Computed values

[PBEsol] Al2BSb3 (I-4m2): atomic volume = 25.3 Å³/atom
[r²SCAN+SOC] Zn2SeTe (Pmmn): atomic volume = 21.2 Å³/atom
[r2SCAN] half-Heusler HfNiSn (F-43m): atomic volume = 18.7 Å³/atom [experiment: volume = 18.77 Å³/atom (diffraction)]
[r2SCAN] ScCoCuGa (F-43m): atomic volume = 14.2 Å³/atom
[r2SCAN] La4Au2In5 (P2/m): atomic volume = 28.1 Å³/atom
[r2SCAN] LuPaO4 (P4/mmm): atomic volume = 12.5 Å³/atom
[r2SCAN] YZrCu4Si4 (P4/mmm): atomic volume = 14.9 Å³/atom
[PBEsol] KAuCl4 (C2/c): atomic volume = 27.4 Å³/atom [experiment: KAuCl4 (P21/c): volume = 27.61 Å³/atom (diffraction)]
[r2SCAN] TlBS2 (R-3m): atomic volume = 21.4 Å³/atom [experiment: volume = 20.49 Å³/atom (diffraction)]
[mBEEF] Ca2TaO3 (Immm), under 16 GPa: atomic volume = 11.4 Å³/atom
[MACE-MPA-0 (machine-learned potential)] Ta2VMo (Fm-3m): atomic volume = 16.5 Å³/atom
[LDA] Cs2GeP2 (Ibam), -2.4% biaxial strain in the (100) plane: atomic volume = 30.8 Å³/atom
[MACE-MPA-0 (machine-learned potential)] FeCoNiAu3 (Pm): atomic volume = 14.8 Å³/atom
[r2SCAN] HfCuAg2 (P4/nmm): atomic volume = 17.0 Å³/atom
[HSE06] Fe6AlGaSi4 (I4/mmm): atomic volume = 10.4 Å³/atom
[r2SCAN] Y3Mg3CuAgZn (P-6): atomic volume = 22.5 Å³/atom